Computed values

Within HSE06, Mg3ZnIn8S16 (space group Pm) is found to have a theoretical bandgap of 2.0 eV.

PdPt2Se6 (space group R-3) was studied in r²SCAN, where its theoretical bandgap equals 0.0 eV.

Rb2Tl3GaBr6 (space group C2/m) was studied in HSE06, where its theoretical bandgap equals 3.2 eV.

RbSb2Se4 (space group P-1) was studied in HSE06, where its theoretical bandgap equals 1.6 eV.

In2Ga3As2P3 (space group Imm2) was studied in PBEsol, where its theoretical bandgap equals 0.5 eV.

Within GW (G0W0 from HSE06), HgGaSbTe (space group R3m) is found to have a theoretical bandgap of 0.3 eV.

KTlMoCl6 (space group P-31c) was studied in HSE06, where its theoretical bandgap equals 1.5 eV.

NiRuZnGe (space group Pmmm) was studied in HSE06, where its theoretical bandgap equals 0.0 eV.

niobium disulfide (NbS2) (space group R-3m) was studied in GFN1-xTB (tight binding), where its theoretical bandgap equals 0.0 eV. Experimentally, NbS2 (2H, P63/mmc) has a band gap of 0 eV (a metal, no gap).

Bi15Po2O16Cl15 (space group P4mm) was studied in G0W0 with spin-orbit coupling, where its theoretical bandgap equals 1.6 eV.

WNb3C3 (space group R3m) was studied in HSE12s, where its theoretical bandgap equals 0.0 eV.

CsRb3TeHI (space group Imm2) was studied in DD-PBE0, where its theoretical bandgap equals 3.9 eV.

Within HSEsol, Hg27AsS26 (space group F-43m) is found to have a theoretical bandgap of 0.0 eV.

Within PBEsol+DMFT, MoPt2Te6 (space group C2/m) is found to have a theoretical bandgap of 0.0 eV.

Ti3SnO (space group Cmcm) was studied in r²SCAN, where its theoretical bandgap equals 0.0 eV.

CdAl4P4Se (space group R3m) was studied in r2SCAN+rVV10, where its theoretical bandgap equals 1.8 eV.

Gd4NCl5 (space group C2/m) was studied in HSE06, where its theoretical bandgap equals 0.2 eV.

Within r2SCAN-L, Pd3PtP2Te6 (space group P-3m1) is found to have a theoretical bandgap of 0.0 eV.

BaCa2Pd2 (space group C2/m) was studied in r²SCAN, where its theoretical bandgap equals 0.0 eV.

A random alloy of Ca4Bi1.467As0.533O (space group I4/mmm) was studied in HSE06, where its theoretical bandgap equals 1.6 eV.

Na6Be2O5 (space group P4_2/mnm) was studied in HSE06, where its theoretical bandgap equals 3.6 eV.

Within PBEsol, the (0 1 0) surface of Sc2FeC2 (space group C2/m) (9.2 Å slab) is found to have a theoretical bandgap of 0.0 eV.

Cs2CeCu3F12 (space group R-3m) was studied in HSE06, where its theoretical bandgap equals 3.2 eV.

strontium zinc niobate (Sr3ZnNb2O9) (space group P-3m1) was studied in HSE06, where its theoretical bandgap equals 4.3 eV.

La4GeAs2Te (space group P2/m) was studied in HSE06, where its theoretical bandgap equals 0.0 eV.

Within DD-RSH-CAM, Na2SnCl4 (space group Cmmm) is found to have a theoretical bandgap of 5.0 eV.

CeMn4Al8 (space group I4/mmm) was studied in r²SCAN, where its theoretical bandgap equals 0.0 eV.

Within HSE06, a sheet of GeS (space group P3m1) (1 layer) is found to have a theoretical bandgap of 3.3 eV. Experiment gives GeS (Pnma) a band gap of 1.6 eV (nanostructure, 60 layers, absorption edge).

Within r²SCAN, Sr2PtAg (space group P4/mmm) is found to have a theoretical bandgap of 0.0 eV.

Within HSE06, CuTcBr6 (space group C2/m) is found to have a theoretical bandgap of 1.4 eV.

Within vdW-DF-C09, La3Y3Au4Zn2 (space group I4/mmm) is found to have a theoretical bandgap of 0.0 eV.

C6H9FO4 (space group P2_12_12_1) (at a pressure of 4 GPa) was studied in HSE06+D3(BJ) (remark: doubtful: the cell isn't fully relaxed), where its theoretical bandgap equals 5.9 eV.